Calculations on SrBe2Br6 [C2/m] with rev-vdW-DF2 yield an atomic volume of 28.1 Å³/atom.

Calculations on tetragonal C<sub>2</sub>HfTa [P4/mmm, tetragonal] with r2SCAN (remark: without LO-TO splitting) yield an ω<sub>max</sub>(Γ) of 628 cm-1.

Calculations on antifluorite Mg2Sn [Fm-3m] (at 1 GPa) with r2SCAN yield a theoretical band-gap energy of 0.23 eV. Measurements on Mg2Sn (antifluorite, Fm-3m) at ambient pressure find a band gap of 0.21 eV (298 K).

Calculations on cubic AuPtV<sub>6</sub> [Pm-3, cubic] with r2SCAN yield a net magnetic moment μ of 0.00 μB/atom.

Calculations on tetragonal Cu<sub>6</sub>NiZn [P4/mmm, tetragonal] with r2SCAN yield a compression modulus of 165 GPa.

With LDA, we obtain for trigonal Pb<sub>2</sub>SSnTe<sub>2</sub> [P-3m1, trigonal] a minimum optical phonon frequency ω<sub>min</sub> at the Γ point (imaginary modes negative) of 11.77 cm-1.

With PBE, we obtain for cubic NaPb<sub>3</sub> [Pm-3m, cubic] a N(E) within ~0.2 eV of E<sub>F</sub> of 0.535 states/eV per atom.

Calculations on rhombohedral Cr<sub>4</sub>F<sub>12</sub>K<sub>3</sub> [R-3m, rhombohedral] with r²SCAN+U yield a density ρ of 3.36 g/cm^3 and a formation energy with respect to competing phases of 28 meV atom⁻¹.

With r2SCAN, we obtain for orthorhombic HNaSe [Ama2, orthorhombic] an atomic volume of 25.2 Å³/atom.

With PET-OMAD-S (machine-learned potential), we obtain for rock-salt AgBr (under 6 GPa) an atomic volume of 20.8 Å³/atom. As measured, AgBr (Fm-3m) at ambient pressure has a volume of 24.07 Å³/atom (diffraction).

Calculations on trigonal BGaPSb [P3m1, trigonal] with PBEsol yield a minimum optical phonon frequency ω<sub>min</sub> at the Γ point (imaginary modes negative) of 73.74 cm-1.

With r²SCAN+U, we obtain for monoclinic CuNiO<sub>5</sub>S [C2/m, monoclinic] a maximum magnetic moment on an individual atom of 1.66 μB, a J<sub>s</sub> of 0.00 T and a lowest energy among non-FM spin configurations, referenced to FM of -9 meV per magnetic atom.

Calculations on SrMg2N2 [P-3m1] (+1.6% biaxial strain in the (0001) plane, other dimensions held) with HSE06+D3(BJ) yield a theoretical direct band gap of 2.765 eV.

With HSE06@PBE, we obtain for zinc-blende AlAs (ε_[110] = -1.5%, uniaxial) a theoretical direct band gap of 2.739 eV. In experiments on unstrained AlAs (zincblende, F-43m), the smallest direct gap is 3.03 eV (300 K, excitonic gap, photoluminescence).

Calculations on tetragonal C<sub>2</sub>SiTa [P-4m2, tetragonal] with vdW-DF-cx yield an atomic volume of 12.3 Å³/atom.

With r²SCAN+rVV10, we obtain for monoclinic Cl<sub>9</sub>Nb<sub>3</sub>Rb<sub>2</sub> [C2/m, monoclinic] a density ρ of 3.49 g/cm^3, a formation energy with respect to competing phases of -26 meV atom⁻¹ and a cohesive energy per atom of 4.25 eV/atom.